Computed values

## AsInTeZn (I212121)
r2SCAN+rVV10 results
computed band-gap energy: 0.78 eV

## MnZn12 (Im-3)
HSE12s results
computed band-gap energy: 0.00 eV

## CuLaSe3Sr (010) surface (P21/m), 4.1 Å slab
HSE06 hybrid DFT results
computed band-gap energy: 2.84 eV

## Cd3Pb2Se4Te (R3m)
optB88-vdW results
computed band-gap energy: 0.17 eV

## KMgVF6 (Imma)
HSE06 hybrid DFT results
computed band-gap energy: 3.75 eV

## FeHfO6Sb (P42nm)
HSE06 hybrid DFT results
computed band-gap energy: 3.42 eV

## La5YSe6 (C2/m)
HSE06 hybrid DFT results
computed band-gap energy: 0.00 eV

## HfIn3Nb2Ti6 (Cmmm), (001) biaxial strain, ε∥ = +2.4%, ε⊥ = 0
rev-vdW-DF2 results
computed band-gap energy: 0.00 eV

## tetragonal dysprosium orthoniobate
HSE06 hybrid DFT results
remark: 4f levels left out
computed band-gap energy: 5.46 eV
measured: DyNbO4 (monoclinic fergusonite, C2/c): band gap = 4.93 eV (powder, UV-vis diffuse reflectance)

## Cs2F7KV2 (I4/mmm)
HSE06 hybrid DFT results
computed band-gap energy: 3.63 eV

## Ba2CrFO3 (P4/nmm)
HSE06 hybrid DFT results
computed band-gap energy: 3.97 eV

## 1T-platinum(IV) sulfide, geometry from r2SCAN plus rVV10 nonlocal correlation
PBEsol with ACBN0's U's results
computed band-gap energy: 0.57 eV
measured: band gap = 0.7 eV (powder, quoted from Hulliger)

## CuMg30MnO32 (P4/mmm)
HSE06 hybrid DFT results
computed band-gap energy: 2.20 eV

## CsKMg2Sb2 (P4mm)
HSE06 hybrid DFT results
computed band-gap energy: 1.63 eV

## AgSe2Tl (I-42d), lattice fixed to that of AgInSe2
r2SCAN meta-GGA results
computed band-gap energy: 0.00 eV
measured: unstrained AgSe2Tl (phase not stated): band gap = 0.72 eV

## MgTiAu6 (C2/m)
HSE06 hybrid DFT results
computed band-gap energy: 0.00 eV